We ran BLYP on orthorhombic Y-123 and found that its bulk modulus is 91 GPa. As measured, it has a bulk modulus of 103 GPa (oxygen-deficient O7-δ, high-pressure X-ray diffraction). When CaSnO3 in Pnma is calculated with r²SCAN, the bulk modulus is 166 GPa. As measured, CaSnO3 (Pnma) has a bulk modulus of 162.6 GPa (single crystal, single-crystal X-ray diffraction under pressure). When cubic Cu$_4$NiZr in No. 216 is calculated with r²SCAN, the bulk modulus is 165 GPa. We ran SevenNet-l3i5+D3(BJ) (machine-learned potential) on cubic Ga$_6$Ca$_4$O$_{12}$S in No. 217 and found that its bulk modulus is 85 GPa. We ran r2SCAN+U on rhombohedral CuGdO$_2$ in No. 166 and found that its bulk modulus is 121 GPa. When rhombohedral LiPtZr$_3$Hf$_3$ in No. 146 is calculated with PET-OMat-S (machine-learned potential), the bulk modulus is 95 GPa. We ran r²SCAN on YRh2Ga in Fm-3m and found that its bulk modulus is 152 GPa. When hexagonal Cr$_2$As in No. 189 is calculated with r²SCAN, the bulk modulus is 91 GPa. When Mg4IrSn in P-1 is calculated with r²SCAN, the bulk modulus is 41 GPa. We ran r²SCAN on Sc4Ga3 in R-3 and found that its bulk modulus is 80 GPa. We ran r²SCAN on orthorhombic Zn$_2$Ag$_4$Y$_3$ in No. 38 and found that its bulk modulus is 79 GPa. We ran r²SCAN on tetragonal lanthanum cobalt oxyphosphide in No. 129 and found that its bulk modulus is 108 GPa.